According to r2SCAN+rVV10, AsBaCaMgSb (Cmc21, #36) (at 600 K) has a lattice thermal conductivity of 1.1 W/(m·K), a phonon thermal conductivity of the isotopically pure crystal of 1.1 W/(m·K), a phonon thermal conductivity for a grain size of 100 nm of 0.87 W/(m·K), a lattice thermal diffusivity of 0.80 mm²/s, a C_V of 1.34 MJ/(m³ K) and a heat-capacity-weighted phonon–phonon linewidth in per cent of frequency of 3.4.
According to r2SCAN+rVV10, Rb2MgTe2 (rubidium magnesium telluride) (Ibam, #72) (at 300 K) has a median group velocity of heat-carrying phonons along the direction of highest thermal conductivity of 1.1 km s⁻¹ and a median relaxation time of heat-carrying phonons along the highest-κ direction of 6.1 ps.
At the r2SCAN level, intermetallic Sc3MnGa2 (Cmmm, #65) shows a V/N of 18.9 Å3/atom.
According to r2SCAN, Ta2NbSi6 (tantalum niobium silicide) (C222, #21) has a CIELAB lightness of 76, an a* coordinate in CIELAB color space of -3, a yellowness (b*) of -3 and a CIE 1976 a,b chroma of 4.
According to r2SCAN+U, Sr2V3O9 (strontium vanadium oxide) (Cc, #9) has a net magnetization of 0.00 Bohr magnetons per atom.
At the r2SCAN+rVV10 level, Fe(BC4N4)2·2H2O (I-42d, #122) shows a net magnetization of 0.16 Bohr magnetons per atom.
At the HSE06 + spin-orbit coupling level, La2HfN2S2 (I4/mmm) shows a S_undoped(900 K) with DOS scattering of -24 uV/K.
According to MACE-MPA-0 (machine-learned potential), CLaNb2Si2 (P4/mmm, #123) has a bulk modulus B_0 of 150 GPa.
According to vdW-DF-cx, TiSe3 (titanium selenide) (P21/m, #11) has a V/N of 20.6 Å3/atom.
At the r2SCAN level, Ba2AuSi2 (barium gold silicide) (C2/m, #12) shows a formation energy of -0.59 eV atom⁻¹.
At the r2SCAN level, vacancy-ordered double perovskite Cs2I6Sn shows a unit-cell edge length a of 11.839 angstrom. In experiments on it, a = 11.534 Å (10 K, time-of-flight neutron powder diffraction).
According to r2SCAN+rVV10, Ca5SnSe6 (C2/m) (at 600 K) has a lattice thermal conductivity along the a axis within a single 100 nm grain of 1.8 W/(m·K), a lattice contribution to the thermal conductivity along b within one grain of size 100 nm of 1.6 W/(m·K) and a lattice thermal conductivity κ_L of an individual 100 nm crystallite along the c axis of 1.8 W/(m·K).
At the r2SCAN level, H6K2O10SeTe (C2/c, #15) shows an E_above_hull of 0.0 meV/atom, a cohesive energy of the solid of 3.67 eV atom⁻¹, a ρ_calc of 3.04 g/cm3 and an E_form (SOC) of -1.222 eV atom⁻¹.
According to r2SCAN, Cs2Li14Pb3O14 (Immm) has an ε_s of 10.6.
According to r2SCAN+rVV10, SrCa2Zn2Si2 (strontium calcium zinc silicide) (R-3m, #166) has an elastic stiffness C11 of 123 GPa, an elastic stiffness C12 of 17.6 GPa, an elastic stiffness C13 of 14.7 GPa, an elastic stiffness C33 of 57.0 GPa, an elastic stiffness C44 of 14.7 GPa and an elastic stiffness C14 of 4.5 GPa.
According to r2SCAN, intermetallic Zr2Rh3Al9 (C2/c, #15) has a formation energy of -0.87 eV atom⁻¹.
According to r2SCAN + spin-orbit coupling, electron carriers in C6H5NO7PbS (P-1, #2) (remark: The electrons are so heavy that they may hop rather than move in bands, which the calculation assumes) has a thermopower at 300 K for a doping level of 1e+18 cm⁻³ of -698 uV/K, a thermopower at 300 K for a doping level of 1e+19 cm⁻³ of -500 uV/K, a thermopower at 300 K for a doping level of 1e+20 cm⁻³ of -302 uV/K and a thermopower at 300 K for a doping level of 1e+21 cm⁻³ of -101 uV/K.
According to LDA, YSi2 (yttrium silicide) (C2/m, #12) has a bulk modulus B_0 of 102 GPa.
According to PET-MAD-S 1.6 (machine-learned potential), 2H-TaTe2 (P63/mmc) (remark: doubtful: it includes the strain energy of another functional's geometry) has a relative energy (octahedral 1T polymorph taken as zero) of -11.07 meV/atom.
According to DD-RSH-CAM, V on W's site in Ba3W2O9 (R-3c) (remark: further charges may be stable) has a (+/0) level relative to the valence band maximum of 2.23 eV, a (+/0) level's depth below the conduction band minimum of 4.23 eV, a (0/-) level relative to the valence band maximum of 2.41 eV, a (0/-) level's depth below the conduction band minimum of 4.05 eV and a (-/2-) level relative to the valence band maximum of 4.04 eV.
At the r2SCAN level, a (10-10) slab of Pd3Te8 (palladium telluride) (R-3, #148) shows a surface energy σ of 0.28 J m-2.
At the r2SCAN level, AcH2 (actinium hydride) (Fm-3m, #225) shows an unscreened intraband plasma energy of 4.07 eV, a first (lowest) plasmon energy of 1.44 eV, an interband transition threshold of 1.94 eV, an energy width of the transparent range above the plasmon of 0.51 eV, a solar absorptivity of the opaque material of 54 % and a T_lum (film thickness 10 nm) of 38 %.
At the r2SCAN level, Mn6Ru6Ga3Ge (manganese ruthenium gallium germanide) (R-3m, #166) shows an occupation n_3d per Mn atom of 5.6, a DOS-weighted average of E − E_F over occupied Mn 3d states of -3.02 eV, an occupation n_4d per Ru atom of 7.5, a DOS-weighted average of E − E_F over occupied Ru 4d states of -2.60 eV, an occupation n_4s per Ga atom of 1.2 and a DOS-weighted average of E − E_F over occupied Ga 4s states of -7.52 eV.
At the r2SCAN level, the Na–vacancy complex (Na_Sn–V_O) in romarchite (OSn) shows an E_rel (lowest found at r = 4.24 Å, q = +1, zero at the nearest pair) of 0.25 eV and an E_rel (lowest found at r = 4.41 Å, q = +1, zero at the nearest pair) of -0.03 eV.
According to HSE06 with r2SCAN's spin-orbit shift, 1L-CH/1L-WSe2 has a calculated band gap E_g of WSe2 of 1.72 eV and a calculated band gap E_g of CH of 4.32 eV.
At the r2SCAN+U level, TlNpF5 (Immm) shows an E_above_hull of 107 meV/atom and a ρ_calc of 5.23 g/cm3.
At the a dielectric-dependent hybrid + spin-orbit coupling level, the PbZrxTi1−xO3 (x = 0.75)/PbSnO3 interface, (001) orientation, at the in-plane lattice constant of PbSnO3 (remark: this method failed a lab check: barrier for electrons) shows a ΔE_c (PbSnO3 relative to PbZr0.75Ti0.25O3) of -0.499 eV.
According to PBEsol, Hg3MgSe3Te (Cm, #8) has a formation energy of -0.41 eV atom⁻¹.
According to r2SCAN + spin-orbit coupling, electron carriers in Ba2S3 (barium sulfide) (I41md, #109) has a thermopower at 600 K for a doping level of 1e+18 cm⁻³ of -745 uV/K, a thermopower at 600 K for a doping level of 1e+19 cm⁻³ of -547 uV/K, a thermopower at 600 K for a doping level of 1e+20 cm⁻³ of -348 uV/K and a thermopower at 600 K for a doping level of 1e+21 cm⁻³ of -146 uV/K.
At the HSE06 level, NiPtCl6 (nickel platinum chloride) (P-31c, #163) shows a calculated band-gap energy of 3.29 eV.
According to r2SCAN+rVV10, KDyS2 (potassium dysprosium sulfide) (R-3m, #166) (at 300 K) has a lattice thermal conductivity of 5.2 W/(m·K), a phonon thermal conductivity of the isotopically pure crystal of 5.3 W/(m·K), a phonon thermal conductivity for a grain size of 100 nm of 3.6 W/(m·K), a lattice thermal diffusivity of 3.4 mm²/s, a C_V of 1.53 MJ/(m³ K) and a heat-capacity-weighted phonon–phonon linewidth in per cent of frequency of 1.4.
At the r2SCAN + spin-orbit coupling level, Fe3Pt2 (P4/mmm) shows a magnetocrystalline anisotropy constant of 5.58 MJ/m³, an anisotropy energy E_ani of 0.78 meV per magnetic atom, a μ₀H_K of 8.2 T, a magnetic hardness parameter κ of 1.55, a BH_max limit of 582 kJ/m³ and a spin-only magnetisation of 1.71 T.